DFT results

[r2SCAN + SOC] C13H10N2O8 in P-1: valence-band spin splitting = 0.00 meV, valence-band spin-splitting constant = 0.00 eV Å, magnitude of the conduction-band spin splitting = 0.00 meV, k-linear conduction-band spin-splitting coefficient = 0.00 eV Å
[HSE06 + SOC] Sr2SiSe2S2 in P21/m, electrons: (S²σ/τ)_max at T = 300 K subject to abs(S) ≥ 100 μV/K = 5.1 ×10¹⁰ W/(m K² s), (S²σ/τ)_max at T = 600 K subject to abs(S) ≥ 100 μV/K = 15 ×10¹⁰ W/(m K² s)
[r2SCAN with hybrid band edges] Zr0.6Nd0.4O1.8 on top of GaN (remark: a learned potential made the glass; this method failed a lab check: barrier for electrons; 4f levels left out): ΔE_c (Zr0.6Nd0.4O1.8 relative to GaN) = 1.493 eV
[HSE06] HgSbAs in P3m1: calculated bandgap = 0.00 eV
[r2SCAN] Hg6SSe2Te3 in Pm, no. 6: calculated bandgap = 0.00 eV
[LDA] alpha-elemental bismuth, uniaxially strained by +3% along [1-100] (remark: doubtful: it relaxed to a cell whose proportions differ from the given one's by over 8%): wavenumber of the lowest-lying optical phonon at the Brillouin zone centre (negative if imaginary) = 56.83 cm⁻¹
[r2SCAN] cadmium(II) sulfide in R3m, no. 160: wavenumber of the lowest-lying optical phonon at the Brillouin zone centre (negative if imaginary) = 29.56 cm⁻¹, one-third of the trace of the high-frequency dielectric tensor = 5.420, direction-averaged n(0) = 2.328 [lab value: CdS (P63mc): electronic permittivity = 5.23; CdS (phase not stated): refractive index = 2.5 (average index, visible)]
[r2SCAN+rVV10] C11H8IN3O in P-1, no. 2: effective mass of electrons = 7.30 m₀
[HSE06] BiRhO3 in C2/m: calculated bandgap = 1.59 eV [lab value: BiRhO3 (Pnma): band gap = 1.3 eV (powder, diffuse reflectance)]
[r2SCAN] V5CrMn6 in Immm: Cr magnetic moment = -3.00 Bohr magnetons
[r2SCAN] Zr6AgSb2 in P-62m, no. 189: ε_2 at 0.5 eV excluding the intraband (Drude) term = 31, ε_2 at 0.75 eV excluding the intraband (Drude) term = 29, ε_2 at 1 eV excluding the intraband (Drude) term = 32, ε_2 at 1.25 eV excluding the intraband (Drude) term = 34, ε_2 at 1.5 eV excluding the intraband (Drude) term = 28, ε_2 at 2 eV excluding the intraband (Drude) term = 21
[r2SCAN+rVV10] a-B2O3-SiO2-ZrO2 (40.3 mol% SiO2 and 15.8 mol% ZrO2, balance B2O3) (remark: a learned potential made the glass): volumetric mass density = 2.383 g/cm3, E-modulus = 39.422 GPa, cation coordination number (mean) = 3.594, average distance between bonded atoms = 1.566 Å, per-atom formation energy = -2.774 eV per atom
[r2SCAN] MgTi4GaC2 in P-6m2, no. 187: CIE L* = 73, color coordinate a* = -2, b* (CIELAB color) = 4, C* = 5
[r2SCAN+rVV10] SrGa2Te4 (010) [Cccm] on top of La2O2Se (0001) [P-3m1]: ideal work of separation (W_sep) = 0.470 J/m^2, shortest interatomic distance across the interface = 2.32 Å, interface dipole = 0.0608 eV
[r2SCAN] Fe2RhAl3 in P4/mmm, no. 123: ΔE_f = -0.51 eV per atom
[HSE06 + SOC] Cu2CdGeTe2S2 in C2, no. 5, hole carriers: (S²σ/τ)_max at T = 300 K subject to abs(S) ≥ 100 μV/K = 5.8 ×10¹⁰ W/(m K² s)